* Ag2SiSe3 in P21/c: HSE lowest optical phonon at the zone centre (negative if imaginary) 23.91 cm⁻¹
* Pt2Mo-type VNi2 in Immm: GGA-PBEsol lattice constant a 2.494 Å, lattice constant b 3.523 Å, lattice constant c 7.505 Å, density 8.479 g/cm³, mean distance to the nearest neighbour 2.488 Å; vs lab value: a = 2.559, b = 3.549, c = 7.641 Å (diffraction, on the paper's own axes)
* KBaTi2O6 in Pmm2: MACE-MPA-0 (machine-learned potential) energy of formation -2.81 eV/atom
* Heusler LiPd2Ge in Fm-3m: r²SCAN (remark: metallic, and in good metals electrons carry most of the heat) bulk over shear modulus 4.02, longitudinal sound speed 4.50 km/s, transverse sound speed 1.95 km/s, mean sound speed 2.20 km/s, Debye temperature 274 K, minimum lattice thermal conductivity 0.82 W/(m K); vs lab value: Debye temperature = 244 K (from the heat capacity's T³ term, on a polycrystal)
* KBaB5O9 in P21/c: HSE computed band gap 6.65 eV
* high-temperature V3O5 in C2/c: r²SCAN volume 10.1 Å³/atom; vs lab value: volume = 10.17 Å³/atom (diffraction)
* MoIrSi in Imma: r²SCAN volume 14.1 Å³/atom
* BiGaZrO5 in C2/c, mobile holes (h⁺): r2SCAN with spin–orbit coupling Seebeck coefficient at 900 K (doping 1e+18 per cm³) 705 μV/K, Seebeck coefficient at 900 K (doping 1e+19 per cm³) 507 μV/K, Seebeck coefficient at 900 K (doping 1e+20 per cm³) 314 μV/K, Seebeck coefficient at 900 K (doping 1e+21 per cm³) 144 μV/K
* Ba2SnSbP in P2_1/m: r2SCAN with spin–orbit coupling (remark: The undoped crystal's own electrons and holes change the coefficient by 10 μV/K or more up to 10¹⁹ per cm³ at 300 K, up to 10²⁰ at 600 K and up to 10²⁰ at 900 K, and the second set's often at heavier doping and lower temperature too. Those values, of which some even have their sign reversed, hang on the gap, and on giving electrons and holes the same relaxation time. r2SCAN usually makes a gap too narrow. HSE06 gives these bands a gap of 0.23 eV) undoped conductivity over relaxation time (best conducting, 300 K) 0.69 ×10¹⁸ per Ω m s, undoped conductivity over relaxation time (best conducting, 600 K) 3.8 ×10¹⁸ per Ω m s, undoped conductivity over relaxation time (best conducting, 900 K) 8.4 ×10¹⁸ per Ω m s, undoped conductivity over relaxation time (second, 300 K) 0.26 ×10¹⁸ per Ω m s, undoped conductivity over relaxation time (second, 600 K) 1.4 ×10¹⁸ per Ω m s, undoped conductivity over relaxation time (second, 900 K) 2.9 ×10¹⁸ per Ω m s
* Fr2KGa3F12 in R-3m: r²SCAN field gradient Vzz (Fr) -9.82 ×10²¹ V/m², field gradient's asymmetry (Fr) 0.00, field gradient Vzz (K) 1.36 ×10²¹ V/m², field gradient's asymmetry (K) 0.00, quadrupole coupling size (K) 1.98 MHz, highest NQR line (K) 0.989 MHz
* CeAg2SnBr8 in P2/m: r2SCAN+rVV10 states at the Fermi level per eV per atom of its element (Ag 4d) 0.15, states at the Fermi level per eV per atom of its element (Ce 5d) 0.11, states at the Fermi level per eV per atom of its element (Ce 4f) 4.92, states at the Fermi level per eV per atom of its element (Sn 5s) 0.77, states at the Fermi level per eV per atom of its element (Sn 5p) 0.021, states at the Fermi level per eV per atom of its element (Br 4p) 0.21
* Ta2Nb9 in C2/m: PET-OMAD-S (machine-learned potential) lowest optical phonon at the zone centre (negative if imaginary) 77.44 cm⁻¹
* Nb12RhGe3 in Fm-3, spin-orbit: if heavy: linear response in r2SCAN electron-phonon coupling λ 0.98
* Ag12Mo4O17 in P2/m: r2SCAN+U shear modulus 13 GPa, Young's modulus 38 GPa
* V2WIn in P4/mmm, on the lattice of Ti2WIn: r²SCAN density of states within about 0.2 eV of the Fermi level 0.549 states/eV per atom, mean Fermi velocity 2.564 10⁵ m/s, spin polarisation near the Fermi level 9.94 %, largest spin moment on one atom 0.777 μB
* LaAg3P2S8 in C2/c, point defect As_S, 8f site, fractional coordinates 0.13, 0.05, 0.02: r2SCAN with HSE06 band edges transition level above valence band (0/-1) 1.40 eV, transition level below conduction band (0/-1) 1.64 eV
* HfZrNb2Ge2 in I4mm: r²SCAN volume 18.4 Å³/atom
* MgCoMn3O8 in R-3m: r2SCAN+U field gradient Vzz (Mg) 0.66 ×10²¹ V/m², field gradient's asymmetry (Mg) 0.03, quadrupole coupling size (Mg) 3.16 MHz, highest NQR line (Mg) 0.947 MHz, field gradient Vzz (Co) 9.83 ×10²¹ V/m², field gradient's asymmetry (Co) 0.82
* Ba2Pd3In5 in Ibam: r²SCAN states at the Fermi level per eV per atom of its element (Ba 5d) 0.64, states at the Fermi level per eV per atom of its element (Pd 4d) 0.22, states at the Fermi level per eV per atom of its element (In 5s) 0.057, states at the Fermi level per eV per atom of its element (In 5p) 0.60
* Hf2RuZn in P4/mmm: r²SCAN (remark: metallic, and in good metals electrons carry most of the heat) electronic thermal conductivity by Wiedemann Franz at 300 K 29 W/(m K), bulk over shear modulus 1.96, longitudinal sound speed 4.64 km/s, transverse sound speed 2.56 km/s, mean sound speed 2.85 km/s, Debye temperature 328 K, minimum lattice thermal conductivity 0.81 W/(m K)
* baddeleyite-type HfO2, Ta_Hf-Mg_Hf associate: HSE (remark: the host may rearrange around Mg_Hf–Ta_Hf(+1)) metastable transition level above valence band (+1/0) 1.40 eV, metastable transition level below conduction band (+1/0) 4.28 eV
* Zr5MnBi3 in P-62m: r²SCAN states at Fermi level with spin-orbit coupling 0.55 per eV per atom
* rhombohedral LaAlO3(10-14) covered by SiGe(110): r2SCAN+rVV10 work of separation 1.94 J/m², shortest distance across 1.75 Å, interface dipole 2.59 eV
* Nb6NiRh in Pm-3: r²SCAN mean Bader basin volume (Nb) 16.0 Å³, mean Bader basin volume (Ni) 16.7 Å³, mean Bader basin volume (Rh) 20.9 Å³
* HfZnPN in R-3m: r2SCAN with spin–orbit coupling (remark: The undoped crystal's own electrons and holes change the coefficient by 10 μV/K or more up to 10¹⁹ per cm³ at 600 K and up to 10²⁰ at 900 K, and the second set's often at heavier doping and lower temperature too. Those values hang on the gap, and on giving electrons and holes the same relaxation time. r2SCAN usually makes a gap too narrow. HSE06 gives these bands a gap of 0.78 eV) undoped Seebeck coefficient (a, 300 K) 180 μV/K, undoped Seebeck coefficient (a, 600 K) 111 μV/K, undoped Seebeck coefficient (a, 900 K) 86 μV/K, undoped Seebeck coefficient (c, 300 K) -96 μV/K, undoped Seebeck coefficient (c, 600 K) -34 μV/K, undoped Seebeck coefficient (c, 900 K) -32 μV/K
* Cu2InAlTeS3 in P1: r²SCAN volume 21.7 Å³/atom
* Sc3Bi2AgSe8 in R3m: DD-RSH-CAM+SOC computed band gap 1.24 eV
* beta-ThCl4, point defect Y_Th, in the growth limit that most favours this defect: r2SCAN+rVV10 with HSE06 band edges (remark: further charges may be stable) formation energy with Fermi level at valence band top (charge 0) 1.36 eV, formation energy with Fermi level at valence band top (charge -1) 2.72 eV
* HfTa5 in Cmmm: r²SCAN interband ε2 (0.5 eV) 105, interband ε2 (0.75 eV) 42, interband ε2 (1 eV) 28, interband ε2 (1.25 eV) 15, interband ε2 (1.5 eV) 10, interband ε2 (2 eV) 6.6
* A15 Cr, point defect Mg_Cr (14-fold site), 1 out of 32: HSEsol density of states within about 0.4 eV of the Fermi level 0.468 states/eV per atom
* Zr3Pd12In in P4/mmm: r²SCAN shear modulus 81.2 GPa, Young's modulus 211 GPa, Poisson ratio 0.30, density 10.8 g/cm³, hydrostatic bulk modulus 178 GPa, universal anisotropy index 0.25
* C22H26Br2CuN2O4 in P-1: r2SCAN+rVV10 nearest neighbours (H–O) 0.99 Å, nearest neighbours (H–C) 1.08 Å, nearest neighbours (N–C) 1.29 Å, nearest neighbours (C–O) 1.30 Å, nearest neighbours (C–C) 1.38 Å, nearest neighbours (Cu–O) 1.90 Å